{"formula": "amorphous Si₁₉.₉B₁₄.₈Li₂.₂O₆₃.₁", "xc": "r²SCAN+rVV10", "remark": "a learned potential made the glass", "harmonic heat capacity (500 K) [J/(g K)]": 1.07, "harmonic heat capacity (600 K) [J/(g K)]": 1.16}
{"formula": "CrCl₃(0001) covered by InGa₃N₄(010) [wurtzite (11-20)]", "xc": "r²SCAN+rVV10 with HSE06 band edges", "valence offset (film less substrate) [eV]": 2.35, "conduction offset (film less substrate) [eV]": 0.627}
{"formula": "Mg2CdHg4S7", "sg": "R3m", "case": "+1.5% biaxial strain in the (0001) plane", "xc": "HSE06", "lowest optical phonon at the zone centre (negative if imaginary) [cm⁻¹]": 19.07}
{"formula": "C₁₇H₁₅ClO₃S", "sg": "P-1, No. 2", "xc": "r²SCAN+rVV10", "volume [Å³/atom]": 9.6}
{"formula": "wurtzite zinc telluride", "case": "Pt_Zn defect, 1 in 18", "xc": "r²SCAN", "remark": "doubtful: a missing or small moment may come from starting with too little spin, or none", "calculated widest gap near the Fermi level [eV]": 1.248, "calculated gap between filled and empty levels [eV]": 0.000, "measured": "ZnTe (P63mc): band gap = 2.3 eV (nanostructure, micro-photoluminescence of single nanowires at room temperature)"}
{"formula": "B2 ruthenium monosilicide", "case": "dilute Cr impurity", "xc": "r²SCAN", "remark": "it replaces Si; with a chemical potential of -1.3 eV for the replaced atom", "heat of solution from its element [eV]": -0.76}
{"formula": "Ru₃ZnAl₄", "sg": "P4/mmm, No. 123", "xc": "r²SCAN", "reflectance (450 nm) [%]": 43, "reflectance (550 nm) [%]": 52, "reflectance (633 nm) [%]": 50, "reflectance (650 nm) [%]": 50}
{"formula": "Sr₄Hf₃TiO₁₂", "sg": "P-1, No. 2", "case": "F_O defect (site 5 of 6), 1 in 24", "xc": "r²SCAN", "remark": "doubtful: it includes the strain energy of another functional's geometry", "substitution energy [eV]": 0.53}
{"formula": "In₂Se₂S", "sg": "C2/m, No. 12", "case": "electron carriers", "xc": "HSE06+SOC", "highest power factor over relaxation time (with a coefficient of at least 100 microvolt per K, 300 K) [×10¹⁰ W/(m K² s)]": 1.7, "highest power factor over relaxation time (with a coefficient of at least 100 microvolt per K, 600 K) [×10¹⁰ W/(m K² s)]": 16}
{"formula": "C₁₅H₁₂AuNO₂", "sg": "P-1, No. 2", "xc": "r²SCAN+rVV10", "field gradient Vzz (N) [×10²¹ V/m²]": -1.14, "quadrupole coupling size (N) [MHz]": 0.561, "highest NQR line (N) [MHz]": 0.517}
{"formula": "MgZnTe2", "sg": "P-4m2", "xc": "r²SCAN+rVV10 and r²SCAN", "strongest infrared line [cm-1]": 249, "strongest infrared line's intensity [km/mol]": 317, "total infrared intensity [km/mol]": 814, "highest polar longitudinal frequency [cm-1]": 306}
{"formula": "CaSnIrO6", "sg": "P-31c", "xc": "r²SCAN", "Curie Weiss temperature [K]": -321}